Ca<sub>4</sub>YPd<sub>5</sub> in P4/mmm | r2SCAN | color coordinate L* 84 | redness (a*) -1 | colour coordinate b* 17 | CIELAB chroma C* 17
zinc orthostannate in Cmmm, H<sub>i</sub> | DD-RSH-CAM | (0/+1) CTL above the VBM 3.70 eV | (0/+1) CTL below the CBM 0.01 eV
KBaHgAs in F-43m | r2SCAN | atomic volume 32.2 Å^3/atom
zinc orthovanadate in Cmce | Boltzmann equation in r2SCAN | fractional contribution of intermode tunnelling to κ<sub>ph</sub> at T = 300 K from the phonon Boltzmann equation in r2SCAN 16.72 % | max/min LTC anisotropy at 300 K (DFT-r2SCAN + BTE) 1.26 | lowest directional κ<sub>L</sub> at 300 K (r2SCAN) 3.05 W/mK | r2SCAN Boltzmann-equation mean phonon linewidth relative to frequency at 300 K 3.87 % | Tr(κ<sub>L</sub>)/3 at 300 K from DFT (r2SCAN) and the Boltzmann transport equation 3.32 W/mK
V<sub>3</sub>Ru<sub>5</sub> in Pbam | r2SCAN | ⟨ε<sub>2</sub>^inter⟩ (800–2500 nm) 52
AgPSe3F6 in C2/m, holes | r2SCAN with spin–orbit coupling | S (300 K, doping 1e+18 cm⁻³) 655 μV K⁻¹ | S (300 K, doping 1e+19 cm⁻³) 457 μV K⁻¹ | S (300 K, doping 1e+20 cm⁻³) 266 μV K⁻¹ | S (300 K, doping 1e+21 cm⁻³) 106 μV K⁻¹
Co2(OH)3Br in C2/m | r2SCAN+U | Bader partial charge averaged over Co sites 1.38 e | Bader partial charge averaged over O sites -1.28 e | Bader partial charge averaged over H sites 0.57 e | Bader partial charge averaged over Br sites -0.65 e
palladium(II) selenide in R-3m | PBEsol+DMFT | largest paramagnetic-state d-shell local moment at long times 0.030 μ_B | largest unscreened (instantaneous) d-shell local moment 0.863 μ_B | QP mass enhancement 1.038
Cs<sub>2</sub>Cu<sub>3</sub>VF<sub>12</sub> in Cm | r2SCAN+U | per-atom electron population of the occupied F(2p) states 5.7 | barycentre of the filled part of the F 2p band referenced to the valence band edge E<sub>v</sub> -3.96 eV
ZnScBi in P4/nmm | SCAN (remark: doubtful: it includes the strain energy of another functional's geometry) | ΔH<sub>f</sub> -0.40 eV per atom
CaTl<sub>2</sub>O<sub>4</sub> in Cmcm, In<sub>Tl</sub>, 1 in 12 | PBEsol | substitution energy -2.26 eV
rhombohedral antimony, +3% biaxial strain in the (10-10) plane, other dimensions held | r2SCAN | average nearest-neighbor distance ⟨d<sub>NN</sub>⟩ 2.931 angstrom | distance from antimony to the closest atom in its first coordination shell 2.931 angstrom | distance from antimony to the furthest atom in its first coordination sphere 3.594 angstrom
beta-cadmium uranate | r2SCAN with spin–orbit coupling (remark: The holes are so heavy that they may hop rather than move in bands, which the calculation assumes) | Seebeck coefficient S (undoped, DOS scattering, 900 K) 679 μV K⁻¹
C<sub>4</sub>H<sub>12</sub>Br<sub>6</sub>O<sub>4</sub>Ta<sub>2</sub> in P-1, at 1.5 GPa | HSE06+D3(BJ) (remark: without LO-TO splitting) | ω<sub>max</sub>(Γ) 3207 1/cm
LiLaHf<sub>2</sub>N<sub>4</sub> in Cmcm | r2SCAN | calculated minimum direct band gap 0.70 eV | calculated electronic band gap E<sub>g</sub> with SOC included 0.39 eV
Fe<sub>5</sub>Co<sub>3</sub> in R-3m | r2SCAN | ε″ (interband, 3 eV) 17 | ε″ (interband, 5 eV) 5.1
CH6CaN2O10Re2 in P-1 | r2SCAN+rVV10 shifted to the HSE06 gap | n(0) 1.81 | ε<sub>∞</sub> 3.29 | refractive index n (λ = 589 nm) 1.85 | Δn (long-wavelength limit) 0.064 | birefringence at 589 nm 0.067 | ν<sub>d</sub> 32
MnCoRhZn in F-43m | r2SCAN | nearest-neighbour Co–Zn distance 2.56 angstrom | nearest-neighbour Mn–Co distance 2.56 angstrom | nearest-neighbour Mn–Rh distance 2.56 angstrom
Ag<sub>8</sub>SF<sub>6</sub> in R-3 | r2SCAN with spin–orbit coupling (remark: The undoped crystal's own electrons and holes change the coefficient by 10 μV/K or more up to 10¹⁸ per cm³ at 300 K, up to 10²⁰ at 600 K and up to 10²⁰ at 900 K, and the second set's often at heavier doping and lower temperature too. Those values, of which some even have their sign reversed, hang on the gap, and on giving electrons and holes the same relaxation time. r2SCAN usually makes a gap too narrow. HSE06 gives these bands a gap of 1.08 eV) | undoped electrical conductivity over relaxation time along the a axis at 300 K 0.0075 ×10¹⁸ per Ω m s | undoped electrical conductivity over relaxation time along the a axis at 600 K 0.41 ×10¹⁸ per Ω m s | undoped electrical conductivity over relaxation time along the a axis at 900 K 1.8 ×10¹⁸ per Ω m s | c-axis electrical conductivity per relaxation time σ/τ of the undoped material at 300 K 0.0070 ×10¹⁸ per Ω m s | c-axis electrical conductivity per relaxation time σ/τ of the undoped material at 600 K 0.39 ×10¹⁸ per Ω m s | c-axis electrical conductivity per relaxation time σ/τ of the undoped material at 900 K 1.8 ×10¹⁸ per Ω m s
HfTiSn<sub>2</sub>C<sub>4</sub> in P3m1 | PBEsol (remark: doubtful) | total (electronic + ionic) dielectric constant 18.7
SrSnF<sub>6</sub> in Fm-3m, holes | HSE06 with spin–orbit coupling (remark: The holes are so heavy that they may hop rather than move in bands, which the calculation assumes) | S (300 K, doping 1e+18 cm⁻³) 848 μV K⁻¹ | S (300 K, doping 1e+19 cm⁻³) 650 μV K⁻¹ | S (300 K, doping 1e+20 cm⁻³) 452 μV K⁻¹ | S (300 K, doping 1e+21 cm⁻³) 253 μV K⁻¹
Sc8RhAu2 in C2/m | r2SCAN | EFG V<sub>zz</sub> (Rh) -6.75 ×10²¹ V/m² | asymmetry parameter of the electric field gradient at Rh 0.26
delafossite CuGaO2 in R-3m, Cu 2p core level, reference: copper, in space group 225 | r2SCAN | binding energy below the valence band edge 932.30 eV | shift in binding energy -0.40 eV | initial-state term of the binding energy shift ΔE<sub>B</sub> -1.39 eV | final-state part of the XPS binding energy shift 0.99 eV
Na<sub>2</sub>Ca<sub>3</sub>Al<sub>2</sub>F<sub>14</sub> in I2<sub>1</sub>3, at 300 K | r2SCAN | ω at 50% κ<sub>ph</sub> accumulation 51 1/cm | ω at 90% κ<sub>ph</sub> accumulation 264 1/cm
Sc<sub>8</sub>TiGa<sub>2</sub> in C2/m | r2SCAN | bulk resistivity times mean free path along the axis where the product is largest 68.3 ×10⁻¹⁶ Ω m²
MgBeO<sub>2</sub> in Pna2<sub>1</sub>, at 300 K | r2SCAN | median heat-carrier MFP 68 nm | median velocity of the phonons responsible for heat conduction 4.8 km/s | τ<sub>median</sub> of heat-conducting phonons 12 ps
V2CuGa in Pmmm | r2SCAN | EFG V<sub>zz</sub> (V) -0.50 ×10²¹ V/m² | asymmetry parameter of the electric field gradient at V 0.24 | magnitude of the V quadrupole coupling constant 0.633 MHz | highest-frequency V NQR line 0.135 MHz | EFG V<sub>zz</sub> (Cu) -4.73 ×10²¹ V/m² | asymmetry parameter of the electric field gradient at Cu 0.50
Cu<sub>2</sub>BeGeS<sub>4</sub> in I-42m | HSE06 | calculated energy gap 1.53 eV
P42/mnm RuO2(110) on Cmcm YGe3(010) | r2SCAN+rVV10 | separation work 3.47 J/m^2 | shortest interatomic distance across the interface 2.14 angstrom | CPD 2.77 eV
CaC<sub>2</sub>O<sub>4</sub>·H<sub>2</sub>O in P2<sub>1</sub>/c | r2SCAN+rVV10 | atomic volume 10.7 Å^3/atom; vs expt.: volume = 10.98 Å³/atom (293 K, diffraction)
RbAgO in I4/mmm | r2SCAN | energy above the hull (EAH) 0.0 meV per atom | cohesive energy E<sub>c</sub> 3.01 eV per atom | ρ 4.76 g/cm3
La0.5Bi0.5Al0.75In0.25O3/K0.5Ag0.5SbO3 on K0.5Ag0.5SbO3(001) | a dielectric-dependent hybrid with spin–orbit coupling | VBO (La<sub>0.5</sub>Bi<sub>0.5</sub>Al<sub>0.75</sub>In<sub>0.25</sub>O<sub>3</sub> − K<sub>0.5</sub>Ag<sub>0.5</sub>SbO<sub>3</sub>) 0.075 eV | calculated bandgap of La<sub>0.5</sub>Bi<sub>0.5</sub>Al<sub>0.75</sub>In<sub>0.25</sub>O<sub>3</sub> 4.160 eV | calculated bandgap of K<sub>0.5</sub>Ag<sub>0.5</sub>SbO<sub>3</sub> 1.126 eV